HSE06 gives HfZrMo4O16 in C2 (at 20 GPa) a calculated minimum direct band gap of 4.298 eV.
MS1 gives KBa2SbO in P4/mmm a direction-averaged hole mass mh (harmonic mean) of 0.236 mₑ.
r2SCAN predicts that SrLaSn2 in Pmc21 has a ρ of 5.80 g/cm³.
r2SCAN+rVV10 predicts that Cu2MgGeTe4 in I-42m has a percent a-axis strain at 1% volumetric strain of 0.32 and a per cent change in c-axis length for a unit-cell volume change of 1 per cent of 0.36.
r2SCAN+rVV10 predicts that SrBi2O4 in C2/m (at 300 K) has an ω at 50% κph accumulation of 40 1/cm and an ω at 90% κph accumulation of 386 1/cm.
r2SCAN shifted to the HSE06 gap predicts that KHg3F7 in C2/m has a refractive index in the long-wavelength limit of 1.68, a high-frequency dielectric constant of 2.81, a refractive index n (λ = 589 nm) of 1.71, a long-wavelength birefringence of 0.050, an optical anisotropy Δn (589 nm) of 0.058 and an Abbe number (νd) of 28.
HSE06 gives a Zn-site vacancy in CsErZnSe3 in Cmcm (remark: 4f levels left out) a transition level ε(+2/0) measured from the VBM of 0.27 eV, a transition level ε(+2/0) measured down from the CBM of 2.78 eV, a transition level ε(0/-2) measured from the VBM of 0.93 eV and a transition level ε(0/-2) measured down from the CBM of 2.12 eV.
r2SCAN+rVV10 predicts that a film of cubic calcium sulfide (100) on cubic platinum diphosphide (100) has an ideal work of separation of 0.800 J/m^2, a shortest film–substrate distance of 2.83 Å and an interface dipole of -1.16 eV.
HSE06 gives Na4GaI5 in I4/m a calculated energy band gap of 3.3 eV.
r2SCAN predicts that La3Ir2Si2 in Cmcm has an unscreened Drude ħω_p of 2.25 eV, a lowest of the three principal unscreened plasma energies of 1.74 eV, a lowest plasmon energy of 14.43 eV, a fraction of incident sunlight absorbed by an opaque specimen of 47 %, a luminous transmittance T_lum for a 10 nm thin film of 30 % and a bandwidth of hyperbolic dispersion of 0.00 eV.
r2SCAN shifted to the HSE06 gap gives Ti3Pt4Bi2Sb2 in I-42m a refractive index in the long-wavelength limit of 4.21, a high-frequency dielectric constant of 17.7, a refractive index n (λ = 589 nm) of 6.18, a long-wavelength birefringence of 0.023, an optical anisotropy Δn (589 nm) of 0.652 and a direct optical absorption onset E_onset at 1 μm⁻¹ of 1.65 eV.
r2SCAN+rVV10 predicts that C7H8N2OS in P21/c has an energy separation between the two highest valence bands of 0.00 eV.
HSE06 predicts that the H–Si complex (H_i–Si_Hf) in ordered Hf0.5Zr0.5O2 in Pc (an ordered alloy) (remark: some electrons of Si_Hf(-2) may be the host's own) has a binding energy Eb (n-type limit, EF = Ec, positive means attraction) of 0.26 eV.
RPA, on RPBE's structures predicts that the (010) surface of Mg2Rh3Al in Cmmm (sites: 1) has an E_ads(O) from the RPA of -0.23 eV, a CO adsorption energy E_ads calculated within the random-phase approximation (RPA) of -1.65 eV and a ΔE_O* − ΔE_CO* at the RPA level of 1.43 eV.
r2SCAN+rVV10 gives P2Te3 in C2/m an average volume per atom of 28 Å^3/atom.
r2SCAN gives RbHTeOF4 in C2/c a density of states effective mass for electrons of 2.2 mₑ, a conduction band effective density of states Nc at 300 K of 8.2e+19 cm^-3, an energy of the next conduction band above the lowest one of 0.00 eV, an effective hole mass of 4.3 mₑ, a hole DOS mass mdh of 9.3 mₑ and a 300 K effective density of valence-band states NV of 7.1e+20 cm^-3.
r2SCAN gives Zr5Rh4Pd in P4/mmm a ΔEf of -0.8 eV atom⁻¹.
r2SCAN gives CrPd2Ag in P4/mmm a CIELAB lightness L* of 79, an a* of 5, a CIELAB b* of 4 and a C*ab of 7.
r2SCAN gives Na3Li2IrO6 in C2/m an atomisation energy per atom including spin-orbit effects of 4.01 eV atom⁻¹.
G₀W₀@r2SCAN gives NaSc(SeO3)2 in Pnma (on the r2SCAN structure) a calculated energy band gap of 6.6 eV. As measured, it has an optical gap of 5.5 eV (298 K, UV-vis diffuse reflectance).
r2SCAN predicts that As on Si's site next to interstitial N in diamond cubic Si in Fd-3m has a transition level ε(+2/0) measured from the VBM of -0.08 eV.
r2SCAN+rVV10 gives RbGe2Cl5 in Cmcm a first-neighbor distance r(Ge–Cl) of 2.39 Å and a first-neighbor distance r(Rb–Cl) of 3.29 Å.
r2SCAN+rVV10 shifted to the HSE06 gap predicts that C13H21NO2S2 in P21 has a refractive index for 589 nm light polarised parallel to the b-axis of 1.66, a RI at 589 nm (vibration direction 7° from a) of 1.73 and a refractive index at 589 nm nearly normal to the ab plane of 1.78.
PBEsol predicts that Ag2GeTe3 in Cmc21 has a ΔEf of 0.0 eV atom⁻¹.
r2SCAN predicts that Ba4Bi3InO12 in Im-3m has a barium 5d density of states at the Fermi energy per eV per barium atom of 0.001, a bismuth 6s density of states at the Fermi energy per eV per bismuth atom of 0.15, a bismuth 6p density of states at the Fermi energy per eV per bismuth atom of 0.032, an indium 5s density of states at the Fermi energy per eV per indium atom of 0.023, an indium 5p density of states at the Fermi energy per eV per indium atom of 0.027 and an oxygen 2p density of states at the Fermi energy per eV per oxygen atom of 0.081.
r2SCAN gives BaMg5Ag2 in Immm a CIELAB lightness L* of 89, an a* of 0.00, a CIELAB b* of 3 and a C*ab of 3.
r2SCAN predicts that CaCu5-type lanthanum pentanickel in P6/mmm has a ΔEf of -0.2 eV atom⁻¹. In the lab, LaNi5 (P6/mmm) shows a formation enthalpy of -159 kJ/mol (298 K, aluminium solution calorimetry).
r2SCAN gives SrAu3In4 in P4/mmm a per-atom electron population of the occupied Au(5d) states of 9.6, a band center ε_5d − EF of occupied Au states of -4.95 eV, a per-atom electron population of the occupied In(5s) states of 1.3, a band center ε_5s − EF of occupied In states of -5.50 eV, a per-atom electron population of the occupied In(5p) states of 2.2 and a band center ε_5p − EF of occupied In states of -3.39 eV.
HSE06 predicts that a N-site vacancy in ordered Sc0.125Al0.875N in Cm (site 2a at 0.76 0 0.65) (remark: further charges may be stable) has a transition level ε(+3/+2) measured from the VBM of 0.81 eV, a transition level ε(+3/+2) measured down from the CBM of 4.57 eV, a transition level ε(+2/+1) measured from the VBM of 1.37 eV, a transition level ε(+2/+1) measured down from the CBM of 4.01 eV, a transition level ε(+1/0) measured from the VBM of 3.62 eV and a transition level ε(+1/0) measured down from the CBM of 1.76 eV.
HSE06 gives BiMg2FeO6 in R3 a high-frequency dielectric constant of 4.77, a refractive index (RI) of 2.18, a Δn of 0.003, a sub-gap reflectivity R of 0.138 and an electronic polarizability αe of 14.8 Å³ per formula unit.
r2SCAN+rVV10 with HSE06 band edges gives a P-on-S substitution in gallium(II) sulfide in P-6m2 (site 2i at 2/3 1/3 0.15) an unpaired electron count at charge 0 of 1 and an unpaired electron count at charge -1 of 0.00.
LDA gives Nb2MoIrO8 in Imm2 a net magnetization of 0.0 μB per atom.